DFT results

With HSE, we obtain for Ti2WSi3C6 in P3m1, trigonal (cell parameters taken from Hf2WSi3C6) a calculated band gap of 0.00 eV.

With r²SCAN, we obtain for CaLaAu2Zn2 in P-3m1 a calculated band gap of 0.00 eV.

With GGA-PBEsol, we obtain for ordered IrSi0.5Ge0.5P in Pm, monoclinic (SL with (m, n) = (1, 1)) a calculated band gap of 0.00 eV.

With HSE, we obtain for MgBe2N2 in P-3m1, trigonal a calculated band gap of 5.40 eV.

With r²SCAN, we obtain for LaPtAlO6 in P312, trigonal a calculated band gap of 0.08 eV.

Calculations on MoSSe in Pnnm, orthorhombic with HISS+SOC yield a calculated band gap of 1.56 eV. When MoSSe (P3m1) is measured, the optical gap is 1.78 eV (film, 1 layer, 0 K, photoluminescence of the neutral exciton).

With GGA-PBEsol, we obtain for Cs4AuH3 in Fmmm, orthorhombic a calculated band gap of 1.41 eV.

Calculations on Li3Ba2EuBi3 in P6_3/mcm, hexagonal with HSE yield a calculated band gap of 0.81 eV.